Computed values

According to r2SCAN+rVV10, KAgHfTe3 (P21/m) has a V/N of 30.3 Å³ per atom. At the r2SCAN+rVV10 level, IrTlCs<sub>2</sub>Br<sub>6</sub> (Fm-3m) shows a V/N of 34.1 Å³ per atom. Experimentally, FeO (R-3m) has a volume of 10.07 Å³/atom (8 K, diffraction). At the r2SCAN level, FeO (Cmcm) shows a V/N of 11.2 Å³ per atom. At the r2SCAN level, Zn<sub>4</sub>Cu<sub>8</sub>Ba (I4/mmm) shows a V/N of 15.0 Å³ per atom. According to r2SCAN+rVV10, ThS<sub>3</sub> (P2<sub>1</sub>/m) has a V/N of 25.6 Å³ per atom. According to r2SCAN, Ni<sub>2</sub>LaSrAs<sub>2</sub> (P-3m1) has a V/N of 21.1 Å³ per atom. Experiment gives Nb3Ge (Pm-3n) a volume of 17.25 Å³/atom (diffraction). At the r2SCAN level, A15 niobium-germanium (Pm-3n) shows a V/N of 17.0 Å³ per atom. According to LDA, C<sub>18</sub>H<sub>4</sub>Cl<sub>4</sub>As<sub>4</sub>S<sub>4</sub> (P-1) (at 2 gigapascals) has a V/N of 13.3 Å³ per atom.